First-principles data

We ran HSE06 + spin-orbit coupling on CaMgSn (space group Pnma) and found that its 300 K thermoelectric power (TEP) without doping is -34 uV/K, its 600 K thermoelectric power (TEP) without doping is -42 uV/K and its 900 K thermoelectric power (TEP) without doping is -44 uV/K. When LaAgPdAu (space group Pmmm) is calculated with PET-OMAD-S (machine-learned potential) (remark: doubtful: it relaxed to a cell whose proportions differ from the given one's by over 8%), the minimum optical phonon frequency ω_min at the Γ point (imaginary modes negative) is -46.87 1/cm. When NbCu7 (space group Fm-3m) is calculated with PBEsol+DMFT, the largest long-lived d-shell local moment in the paramagnetic state is 1.074 Bohr magnetons and the largest instantaneous d-shell magnetic moment is 2.032 Bohr magnetons. When triclinic rubrene (C42H28) is calculated with r2SCAN+D3(BJ) (remark: doubtful: the cell isn't fully relaxed), the average volume per atom is 9.3 A^3/atom. Experimentally, it has a volume of 9.76 Å³/atom (173 K, diffraction). When Cu4UO5 (space group I4/m) is calculated with LDA (remark: doubtful), the harmonic average of the effective mass of holes over crystal directions is 2.313 m_e. We ran r2SCAN with HSE06 band edges on C on N's site in InGa3N4 (space group Cm) (site 2a at 0.69 0 0.69) (remark: further charges may be stable) and found that its unpaired-electron count n_unp at a net charge of 0 is 1 and its unpaired-electron count n_unp at a net charge of -1 is 0.00. When CCl3F (space group Pbca) is calculated with r2SCAN+rVV10 shifted to the HSE06 gap, the direct absorption edge (α = 1 μm⁻¹) is 6.58 eV, the theoretical E_onset − Eg is 0.26 eV, the direct absorption edge (α = 10 μm⁻¹) is 7.02 eV, the α at 589 nm (direct transitions only) is 0.00 per μm and the maximum theoretical PV efficiency for a 0.5-micrometer-thick absorber (direct absorption only) is 0.0 %. We ran r2SCAN+rVV10 with HSE06 band edges on N vacancy in C4H6AgN3 (space group I-42d) (site 8d at 0.02 0.25 0.12) and found that its zero-phonon energy for hole capture at a centre of charge -1 is 2.82 eV, its lattice reorganization energy λ (h⁺ capture, initial q = -1) is 0.43 eV, its mean energy of the phonons coupled to hole capture by a centre of charge -1 is 109 meV, its peak emission energy Eem for hole capture at charge -1 (if radiative) is 2.39 eV and its 300 K emission peak width (FWHM) for capture of a VBM hole by the -1 charge state is 0.52 eV.